crystal & symmetry & system & functional & result & experiment \\
\hline
In$_3$AsTe$_3$ & Cm, monoclinic & T/K = 300 & r²SCAN+rVV10 & phonon thermal conductivity in the a direction inside one 100 nm grain 1.2 W m⁻¹ K⁻¹; single-grain lattice thermal conductivity κ$_l$ (b axis, 100 nm grain) 2.6 W m⁻¹ K⁻¹; intragrain lattice thermal conductivity along c for a grain size of 100 nm 1.3 W m⁻¹ K⁻¹ & - \\
VAl$_2$O$_5$ & Cmcm, orthorhombic & - & r²SCAN+U+rVV10 & ρ 3.85 g/cm3; E$_{hull}$ (compound itself excluded from the hull) 54 meV/atom & - \\
W$_2$BiCuO$_8$ & P1, triclinic & under 10 GPa pressure & DFT (PBEsol) & volume per atom 11 A^3/atom & W2BiCuO8 (P1) at ambient pressure: volume 13.12 Å³/atom (diffraction) \\
Zr2Ni2Cu2GaAl & P-4m2 & - & r2SCAN meta-GGA & unscreened intraband plasma energy 3.41 eV; lowest plasmon frequency 15.40 eV; opaque-surface solar absorptance α$_{sol}$ 48 %; daylight transmission at 10 nm thickness 33 %; spectral extent of optical hyperbolicity 0.00 eV; average interband dielectric loss factor ε″ over the 800–2500 nm band 32 & - \\